According to PET-OMat-S (machine-learned potential), Ca₃Cu₂O₄Cl₂ [I4/mmm] (+1% biaxial strain in the (100) plane) has a total energy per atom referenced to zero strain of 0.915 meV/atom and a ⟨σ∥⟩ (tension positive) of 1.014 GPa. At the r2SCAN level, anhydrous magnesium sulfate [F4̄3m] shows a VB1–VB2 splitting of 0.00 eV. According to r2SCAN+U, FrBa₂Co₂F₉ [R3m] has a Nv at 300 K of 4.3e+21 per cm³, a ΔE to next VB (same spin) of 0.00 eV and a ΔE to VB top of opposite spin of 0.00 eV. According to r2SCAN, ScFe₃B₂ [P6/mmm] has a stiffness matrix element C11 of 339 GPa, a stiffness matrix element C12 of 90.9 GPa, a stiffness matrix element C13 of 168 GPa, a stiffness matrix element C33 of 235 GPa and a stiffness matrix element C44 of 120 GPa. At the r2SCAN level, CuAg₄ [P4/nmm] shows an unscreened intraband plasma energy of 8.79 eV, a minimum principal-axis bare plasma energy ħω_p,min of 8.45 eV, a plasmonic figure of merit −ε′/ε″ at 633 nm of 7.2, a solar absorptance of an opaque sample of 11 %, a luminous transmittance of a 10 nm thick film of 56 % and a hyperbolic window width of 0.00 eV. According to r2SCAN+rVV10, Cr2Se9 [C2/c] has an energy above the ground-state hull of 158 meV/atom, a crystal binding energy relative to isolated atoms of 3.11 eV/atom and a theoretical density of 4.91 g cm⁻³. At the r2SCAN level, Y₂SiB₃ [Fmmm] (remark: metallic, and in good metals electrons carry most of the heat) shows a K/μ of 1.08, a longitudinal sound velocity of 8.23 km s⁻¹, a shear-wave speed cs of 5.30 km s⁻¹, a vm of 5.82 km s⁻¹, a Debye temp. of 724 K and a minimum lattice contribution to the thermal conductivity of 1.8 W/m·K. At the LDA level, a (112̄0)-oriented surface of kotulskite (palladium monotelluride) (6.2 Å film) shows an electron work function of 4.94 eV. At the HSE06 level, La₃Cu₃BiSb₃ [R3c] shows a calculated energy band gap of 0.53 eV. According to PBEsol, CoNi2 [I4/mmm] (-1% biaxial strain in the (001) plane) has a min. optical phonon freq. at Γ (imag. as negative) of 191.1 1/cm. At the r2SCAN level, MnAu7In2Sb2 [I4/mmm] shows an absolute value of eQV_zz/h at the indium nucleus of 362 MHz, a maximum indium nuclear quadrupole resonance (NQR) frequency of 60.3 MHz, an electric field gradient (EFG) Vzz at antimony nuclei of -3.50 ×10²¹ V/m², an EFG asymmetry (Sb) of 0.12, an absolute value of eQV_zz/h at the antimony nucleus of 45.9 MHz and a maximum antimony nuclear quadrupole resonance (NQR) frequency of 13.7 MHz. At the r2SCAN level, Au₂AgIn [I4/mmm] shows an imaginary part of the dielectric constant due to interband transitions at 0.5 eV of 54, an imaginary part of the dielectric constant due to interband transitions at 0.75 eV of 18, an imaginary part of the dielectric constant due to interband transitions at 1 eV of 7.9, an imaginary part of the dielectric constant due to interband transitions at 1.25 eV of 7.3, an imaginary part of the dielectric constant due to interband transitions at 1.5 eV of 13 and an imaginary part of the dielectric constant due to interband transitions at 2 eV of 11. At the HSE06 level, CsTiSeS₂ [P1̄] shows a mean atomic volume of 32.1 Å^3/atom. At the PBEsol level, Na₂SnTeO₆ [R3] (+2% uniaxial strain along [0001], other dimensions held) shows a min. optical phonon freq. at Γ (imag. as negative) of 134.3 1/cm, a ⟨ε∞⟩ of 3.317, a long-wavelength index of refraction (isotropic average) of 1.821 and a double refraction (ne − no) of -0.230. At the r2SCAN with spin–orbit coupling level, Y₃WB₇ [Cmcm] (remark: The undoped crystal's own electrons and holes change the coefficient by 10 μV/K or more up to 10²¹ per cm³ at 300 K, up to 10²¹ at 600 K and up to 10²¹ at 900 K, and the second set's often at heavier doping and lower temperature too. Those values, of which some even have their sign reversed, hang on the overlap, and on giving electrons and holes the same relaxation time. r2SCAN can close a real gap. HSE06 gives these bands no gap) shows an intrinsic Seebeck coefficient along the a axis at 300 K of -19 μV/K, an intrinsic Seebeck coefficient along the a axis at 600 K of -7 μV/K, an intrinsic Seebeck coefficient along the a axis at 900 K of -7 μV/K, a thermopower S (undoped, b direction, 300 K) of -15 μV/K, a thermopower S (undoped, b direction, 600 K) of -7 μV/K and a thermopower S (undoped, b direction, 900 K) of -11 μV/K. At the r2SCAN with spin–orbit coupling level, holes in Mg₅CdS₆ [C2/m] shows a 600 K Seebeck coefficient when doped to 1e+18 carriers per cubic centimeter of 640 μV/K, a 600 K Seebeck coefficient when doped to 1e+19 carriers per cubic centimeter of 444 μV/K, a 600 K Seebeck coefficient when doped to 1e+20 carriers per cubic centimeter of 266 μV/K and a 600 K Seebeck coefficient when doped to 1e+21 carriers per cubic centimeter of 148 μV/K. In the lab, unstrained InGaS3 (P61) shows a band gap of 2.73 eV (imaging spectroscopic ellipsometry). According to HSE12s, InGaS₃ [P6₁] (-3% uniaxial strain along [0001]) has a calculated Eg (direct) of 3.390 eV. At the r2SCAN+rVV10 level, hafnium pentatelluride [Cmcm] shows a wavelength of the dip in reflectivity of 400 nm and a reflectance at the local minimum of the reflection spectrum of 32 %. At the r2SCAN with spin–orbit coupling level, VNi₄Pt [P2₁/m] shows a V orbital magnetic moment (spin quantization axis along b) of -0.003 μB. According to r2SCAN, Sr₂ErGaS₅ [Cmc2₁] (remark: 4f levels left out) has an energy above the ground-state hull of 17 meV/atom and a theoretical density of 4.43 g cm⁻³. At the r2SCAN with spin–orbit coupling level, holes in Mg₂InPN₄ [Pmn2₁] shows a 900 K Seebeck coefficient when doped to 1e+18 carriers per cubic centimeter of 779 μV/K, a 900 K Seebeck coefficient when doped to 1e+19 carriers per cubic centimeter of 581 μV/K, a 900 K Seebeck coefficient when doped to 1e+20 carriers per cubic centimeter of 383 μV/K and a 900 K Seebeck coefficient when doped to 1e+21 carriers per cubic centimeter of 189 μV/K. According to r2SCAN, Sr₃RuO₆ [P1] has a DOS at the Fermi level of 0.16 per eV per atom. According to HSE06 with spin–orbit coupling, holes in zinc titanium nitride [I4̄2d] has a 600 K Seebeck coefficient when doped to 1e+18 carriers per cubic centimeter of 724 μV/K, a 600 K Seebeck coefficient when doped to 1e+19 carriers per cubic centimeter of 525 μV/K, a 600 K Seebeck coefficient when doped to 1e+20 carriers per cubic centimeter of 330 μV/K and a 600 K Seebeck coefficient when doped to 1e+21 carriers per cubic centimeter of 158 μV/K. At the r2SCAN shifted to the HSE06 gap level, CaLaPH₂ [Cmcm] shows a refractive index na at 589 nm of 3.50, a refractive index along the b axis at 589 nm of 3.73 and an index of refraction along c at a wavelength of 589 nm of 3.43. According to r2SCAN, Sr₂NiCuSb₂ [P6̄m2] has an electron–phonon coupling constant λ of 0.20, a partial λ of the lowest three phonon branches relative to λ_tot of 21 %, a SC transition temperature (Tc) of 0.00 K, an anisotropic Tc of 0.00 K, a Sommerfeld constant γ including the electron-phonon factor (1 + λ) of 7.4 mJ/(K² mol of formula units) and a spin-summed Fermi-level DOS of 0.43 per eV per atom. According to r2SCAN, Ti3Ir2Ga [P4/mmm] has a reflectivity for light of wavelength 450 nm of 56 %, a reflectivity for light of wavelength 550 nm of 56 %, a reflectivity for light of wavelength 633 nm of 53 % and a reflectivity for light of wavelength 650 nm of 53 %. At the HSE06 with spin–orbit coupling level, electrons in ZnAlAsS [R3m] shows a (S²σ/τ)_max at T = 300 K of 5.4 ×10¹⁰ W/(m K² s), a (S²σ/τ)_max at T = 600 K of 18 ×10¹⁰ W/(m K² s) and a (S²σ/τ)_max at T = 900 K of 37 ×10¹⁰ W/(m K² s). At the r2SCAN+rVV10 level, C27H18Br2 [C2] shows a mh* (∥ b) of 7.4 m_e and an effective hole mass along a direction tilted 7° from the c axis of 23 m_e. According to r2SCAN, Ca₂Mg₃Ag [P6₃/mmc] has a DOS at the Fermi level of 0.66 per eV per atom. At the r2SCAN level, InTaO4 [Pnc2] (remark: signs depend on the cell's orientation) shows an ionic contribution to the electro-optic coefficient r33 of 6.41 pm/V, an ionic contribution to the electro-optic coefficient r42 of 4.22 pm/V, an ionic contribution to the electro-optic coefficient r13 of 2.52 pm/V, an ionic contribution to the electro-optic coefficient r23 of 2.19 pm/V and an ionic contribution to the electro-optic coefficient r51 of 1.61 pm/V. At the r2SCAN level, CrRh₄AuGa₂ [P4/mmm] shows a stiffness matrix element C11 of 280 GPa, a stiffness matrix element C12 of 150 GPa, a stiffness matrix element C13 of 185 GPa, a stiffness matrix element C33 of 260 GPa, a stiffness matrix element C44 of 113 GPa and a stiffness matrix element C66 of 91.7 GPa. According to r2SCAN, ZrNb₂Ru [Immm] has a ρ × λ (worst axis) of 17.7 ×10⁻¹⁶ Ω m².